Computed values

* HfZrGe2Sb2 (P4mm): r²SCAN single-crystal elastic constant C11 192 GPa, single-crystal elastic constant C12 65.8 GPa, single-crystal elastic constant C13 57.5 GPa, single-crystal elastic constant C33 218 GPa, single-crystal elastic constant C44 79.2 GPa, single-crystal elastic constant C66 106 GPa
* lanthanum monogermanide (Cmcm, orthorhombic), spin-orbit: if heavy: phonons alone in r2SCAN, at 300 K r2SCAN electron-phonon resistivity at 300 K, SOC-corrected where applicable 73.13 μΩ-cm, r2SCAN electron mean free path at 300 K, including any spin-orbit correction 3.0 nm
* Fe5W3 (P4/mmm, tetragonal): PBEsol bulk modulus 263 GPa
* In4La5Ca (P4/mmm, tetragonal): r²SCAN computed band gap E_g 0.00 eV
* Sn2RbBr5 (I4/mcm, tetragonal), (102) surface plane, Sn-terminated, with Br beneath, from the bulk band edges: HSE06 CBM depth below vacuum 3.30 eV
* MgV2O10P2 (P21/c, monoclinic): r2SCAN+U per-atom electron population of the occupied V(3d) states 3.0, V 3d-band center vs. VBM (occupied states) -3.46 eV, per-atom electron population of the occupied P(3p) states 1.0, P 3p-band center vs. VBM (occupied states) -6.33 eV, per-atom electron population of the occupied O(2p) states 5.0, O 2p-band center vs. VBM (occupied states) -4.00 eV
* dirubidium chromium tetrachloride (I4/mmm, tetragonal): r2SCAN+U+rVV10 total magnetic moment per atom 0.57 Bohr magnetons per atom
* Ti5SbP2 (I4/mcm, tetragonal): r²SCAN DOS(E_F) (with SOC) 0.46 per eV per atom
* Ta(110)/NiFe2O4(100) [spinel (110)] interface: r2SCAN+rVV10 minimum atom–atom distance between film and substrate 2.05 Å, potential step due to the interface dipole -0.36 eV
* GaMnCuSe3 (Cm, monoclinic): r²SCAN single-crystal elastic constant C44 29.2 GPa, single-crystal elastic constant C55 25.4 GPa, single-crystal elastic constant C66 16.1 GPa, single-crystal elastic constant C15 -3.1 GPa, single-crystal elastic constant C25 -6.9 GPa, single-crystal elastic constant C35 9.9 GPa
* rubidium manganese tribromide (P63cm, hexagonal): r2SCAN+U+rVV10 energy above the convex hull 0.0 meV atom⁻¹, density ρ 4.11 g/cm³ [experimental value: RbMnBr3 (CsNiCl3 type, P63/mmc): density 4 g/cm³ (X-ray diffraction)]
* NbCrCa2O6 (P21/c, monoclinic): r2SCAN+SOC Cr orbital moment for magnetization along the b axis -0.027 μ_B
* Au5Cu2Pt (Pbam, orthorhombic): r²SCAN EFG V_zz (Cu) 0.69 ×10²¹ V/m², asymmetry parameter of the electric field gradient at Cu 0.39, Cu quadrupolar coupling magnitude 3.66 MHz, highest NQR transition frequency for Cu 1.88 MHz
* Lu2CoS2O14Te2 (P-1, triclinic): r2SCAN+U Lu a-axis RMS displacement at 298 K 0.081 Å, rms vibrational amplitude of Lu in the b direction at 298 K 0.087 Å, r.m.s. amplitude of thermal vibration of Lu along the c-axis at T = 298 K 0.088 Å, Co a-axis RMS displacement at 298 K 0.080 Å, rms vibrational amplitude of Co in the b direction at 298 K 0.096 Å, r.m.s. amplitude of thermal vibration of Co along the c-axis at T = 298 K 0.092 Å
* Al3In2N5 (R-3m, rhombohedral), under uniaxial strain of +2% in the [11-20] direction, other dimensions fixed: HSE06 computed band gap E_g 3.33 eV
* Ga2Ag2La (I4/mmm, tetragonal): HSE06 ΔH_f -0.46 eV per atom
* AlIn2Pt2PdTi3 (Amm2, orthorhombic): r²SCAN atomic volume 16.8 Å^3/atom
* RaTiO3 (Pm-3m): LDA directionally averaged hole effective mass (harmonic mean) 0.534 m₀, Hill shear modulus 119.5 GPa, E_VRH 296.2 GPa, C11 323.9 GPa, C12 122.7 GPa
* pentavanadium octasulfide (C2/m, monoclinic), molybdenum substituting for vanadium (site 2 of 3), substituted fraction x = 1/10: PBEsol density of states within about 0.4 eV of the Fermi energy 0.631 states/eV per atom, spin polarization near the Fermi level 19.57 %, total spin magnetic moment of the cell 3.558 μ_B, maximum site-projected spin moment 1.396 μ_B
* In4AlPAs4 (I-4m2), (100) surface, 6.3 Å film: LDA computed band gap E_g 0.37 eV
* trititanium aluminide (I4/mmm, tetragonal): rSCAN (remark: doubtful: it includes the strain energy of another functional's geometry) ΔH_f -0.28 eV per atom [experimental value: Ti3Al (P63/mmc): formation enthalpy -96 kJ/mol]
* Ge3TeSeS4, 2D form, at the lattice parameters of Sn3TeSeS4: rSCAN (remark: doubtful) directionally averaged hole effective mass (harmonic mean) 5.151 m₀
* La2SbO2 (I4/mmm, tetragonal): PBEsol density of states within about 0.4 eV of the Fermi energy 0.184 states/eV per atom, Γ-point frequency of the computational cell's topmost phonon branch 528.1 cm^-1
* Cr2GeTeO8 (Cmmm, orthorhombic): r2SCAN+U atomic volume 10.2 Å^3/atom
* cesium hexachlorotitanate(III) (C2/c, monoclinic): r2SCAN+U+rVV10 K/μ 2.32, longitudinal sound velocity 3.01 km s⁻¹, shear wave velocity 1.57 km s⁻¹, average sound velocity 1.76 km s⁻¹, Debye characteristic temperature 165 K, κ_min 0.34 W m-1 K-1
* Ga2OF4 (P-1): the Bethe-Salpeter equation for an X-ray absorption spectrum (on r2SCAN's bands) BSE absorption cross-section at the first O K-edge peak 1.97 Mb
* Al5P2As3 (C2): r2SCAN+D4 (remark: doubtful) average electron effective mass 0.32 m₀
* a-SiO2/largely crystalline HfO2 stack with a dipole layer of 75% Ga/25% Pr oxide: r²SCAN (remark: a learned potential made the glass) threshold voltage shift -0.034 V, increase in stack thickness 2.235 Å, energy difference ΔE per cation relative to the parent oxide crystal 0.028 eV
* AgAsO4 (C2/c, monoclinic): r2SCAN+U density ρ 4.57 g/cm³, ΔE vs. competing phases 56 meV atom⁻¹
* RuSi4P4 (P1, triclinic): r²SCAN bulk modulus 129 GPa
* InTiSrSi2 (P21/m, monoclinic): r²SCAN density ρ 4.71 g/cm³, ΔE vs. competing phases 73 meV atom⁻¹, atomization energy per atom 4.20 eV per atom, density of states at the Fermi energy 0.26 per eV per atom
* YMg(110)/orthorhombic CsPbBr3(010) interface, fit 2: r2SCAN+rVV10 minimum atom–atom distance between film and substrate 2.67 Å, potential step due to the interface dipole -1.40 eV